Task: estimate the DFT (r2SCAN) result for Cr2CN (10-12) (No. 194).
Answer: electron work function 4.07 eV

Q: What does DFT-PBEsol give for GaZnFe4 (110) (No. 12) (3.5 Å film)?
A: The electron work function is 4.05 eV.

Task: estimate the DFT (r2SCAN) result for the (01-11) surface of Sc3CuGa2 (P-3m1).
Answer: electron work function 3.43 eV

Task: estimate the DFT (r2SCAN) result for the (10-11) surface of K2Hg7 (P-3m1) (ending in Hg over 2 Hg, Hg and 2 K).
Answer: electron work function 3.61 eV

Task: estimate the r²SCAN+SOC result for the (110) surface of V3Ag2 (I4/mmm) (8.5 Å film).
Answer: electron work function 4.37 eV

Q: What does r²SCAN+rVV10 give for V5NbC3 (10-1) (No. 12)?
A: The electron work function is 3.44 eV.

Task: estimate the DFT (r2SCAN) result for GaCo4Ge3 (10-11) (No. 146) (outermost layer Co, subsurface Ge).
Answer: electron work function 4.58 eV

Q: What does r²SCAN+rVV10 give for the (210) surface of YIrGe (Pnma)?
A: The electron work function is 3.63 eV.

Task: estimate the DFT (r2SCAN) result for the (001) surface of NdYbS3 (Cmcm) (ending in S over Yb).
Answer: electron work function 5.84 eV

Task: estimate the DFT (r2SCAN) result for Mn4CrNb5 (110) (No. 123) (8.6 Å film).
Answer: electron work function 4.49 eV

Q: What does DFT (r2SCAN) give for InNi2La (100) (No. 51) (outermost layer LaNiIn, subsurface Ni)?
A: The electron work function is 3.13 eV.

Task: estimate the DFT (r2SCAN) result for the (10-12) surface of Ti3AlC2 (P63/mmc) (ending in half a plane of Al2C2 over Ti).
Answer: electron work function 4.50 eV

Q: What does DFT (r2SCAN) give for ScPo (20-21) (No. 194)?
A: The electron work function is 3.24 eV.

Task: estimate the DFT (r2SCAN) result for the (10-11) surface of boron carbide (B13C2) (outermost layer B, subsurface C).
Answer: electron work function 5.08 eV

Task: estimate the AM05 result for the point defect V_{S}^{0} in a sheet of Hf3S3Se2Te (36-atom cell).
Answer: electron work function 4.66 eV

As measured, the (111) surface of Rh (Fm-3m) has a work function of 5.6 eV ((111) face).
Q: What does r²SCAN+rVV10 give for fcc Rh (111)?
A: The electron work function is 5.23 eV.